First-principles data

Compound; Space group; Case; Functional; Remark; Result; expt.
Cd(VO)2(PO4)2; Fdd2; -; r2SCAN+U; -; "distance to the convex hull 0.0 meV/atom; density 4.41 g/cm3"; -
YZr3Ir2; Pmc21; (001) surface, ending in Y over Zr; r2SCAN meta-GGA; -; workfunction 2.9 eV; -
Ca5V3O13; No. 176; at 300 K; r2SCAN meta-GGA; -; "median mean free path Λ of thermal energy carriers 4.7 nm; median group velocity of heat-carrying phonons 2.3 km s⁻¹; median lifetime of the phonons responsible for heat conduction 2.2 ps"; -
MnCrHf4Nb2N6; No. 99; double counting: following, bands: pbesol, kelvin: 600; PBEsol+DMFT at 600 K; -; magnetic-ion PDOS normalized to the total DOS at the poorer DMFT gap edge (0 when the gap is absent or determined by a wide band) 0.00 %; -
Rb6Si10O23; No. 38; -; r2SCAN meta-GGA; -; average volume per atom 16 Å³ per atom; volume 15.73 Å³/atom (diffraction)
antiferrodistortive strontium titanium oxide; -; defect pair of the titanium vacancy and a niobium-on-titanium substitution; HSE06 hybrid DFT; "sensitive to the host's soft mode; the perfect host can distort, which the reference lacks; the host may rearrange around Nb_Ti–v_Ti(+1); Nb_Ti–v_Ti can rearrange into a lower defect"; (+1/-3) CTL above the VBM 1.23 eV; -
RhSi(100) [P2_13] with a Pt(111) [Fm-3m] overlayer; -; -; r2SCAN+rVV10; -; "work of separation per unit area 3.68 J m-2; shortest film–substrate distance 2.37 Å; interfacial contact potential 1.29 eV"; -
K2PbThTe4; P2/m; -; r2SCAN+rVV10; -; average volume per atom 38 Å³ per atom; -